Calculated properties

At the r2SCANh level, cubic Na₄SiSe₄ (P4̄3n, No. 218) shows a calculated minimum direct band gap of 3.69 eV, a calculated band gap with SOC of 3.65 eV, a density ρ of 3.27 g/cm³ and an energy relative to the most stable decomposition products of -21 meV atom⁻¹.
According to PET-OMat-S (machine-learned potential), K-site Sr (Sr(K)) in rhombohedral perovskite potassium metaniobate (substituted fraction x = 1/7) has a ΔE_sub of -2.25 eV.
At the r2SCAN meta-GGA level, rhombohedral Mn₉O₈Cl₂ (R3̄m, No. 166) shows a calculated minimum direct band gap of 1.53 eV.
According to r2SCAN meta-GGA, monoclinic Mg₂Ni₂Ga₃Al (Cm, No. 8) has an atomic volume of 15.3 Å³ per atom.
At the r2SCAN meta-GGA level, monoclinic KFeN₂ (C2/c, No. 15) shows a largest local moment of 1.18 μB, a μ_0M_s of 0.00 T and a FM stabilisation energy against the most favourable competing order of -83 meV per magnetic atom.
According to HSE06 hybrid DFT, M'-type yttrium orthotantalate has a calculated minimum direct band gap of 6.15 eV, a density ρ of 7.54 g/cm³ and an energy relative to the most stable decomposition products of -61 meV atom⁻¹. Experiment gives YTaO4 (C2/c) an optical gap of 5.0 eV (single crystal, absorption edge from Tauc plots of polarized transmittance). Experiment gives YTaO4 (M' monoclinic, P2/c) a density of 7.55 g/cm³ (lightly doped phosphor).
At the r2SCAN meta-GGA level, tetragonal Mg₃WN₄ (I4̄2m, No. 121) shows a density ρ of 5.03 g/cm³, an energy relative to the most stable decomposition products of 39 meV atom⁻¹ and an energy of cohesion of 5.07 eV/atom.
At the HSE06 hybrid DFT level, trigonal SnGe₂O₆ (P312, No. 149) shows an atomic volume of 9.9 Å³ per atom.
According to DFT (PBE), a neutral Ge monovacancy (V(Ge)) in orthorhombic RuGeS (Pmn2₁, No. 31) (relative to the pure elements, supercell of 24 atoms) has an E_form of 3.02 eV.
According to AM05, In (I4/mmm) (+1% biaxial strain in the (001) plane) has a calculated band-gap energy of 0.00 eV. Measurements on unstrained In (I4/mmm) find a band gap of 0 eV (a metal, no gap).
According to r2SCAN+rVV10, tetragonal Bi₃O₂S₃ (I4/mmm, No. 139) has a density ρ of 7.63 g/cm³, an energy relative to the most stable decomposition products of 31 meV atom⁻¹ and an energy of cohesion of 3.66 eV/atom.
According to r2SCAN+U, FeTiReO7 (R3) has a density ρ of 3.59 g/cm³.
At the r2SCANh level, rock salt strontium monoselenide shows a calculated band-gap energy of 3.13 eV. In the lab, SrSe (Fm-3m) shows a band gap of 3.81 eV (single crystal, optical spectra).
At the DFT (PBEsol) level, zinc-blende BeS (F-43m) (at 12 GPa) (remark: without LO-TO splitting) shows a maximum zone-center phonon frequency (no LO-TO splitting) of 665 cm-1.
According to PBEsol, Reuss's bound at 300 K, PaIr2Ga (P63/mmc) has a BR (300 K, PBEsol) of 201.2 GPa.
At the r2SCAN meta-GGA level, Ca2Mn2CoSi3 (P4/nmm) shows an atomic volume of 17.8 Å³ per atom.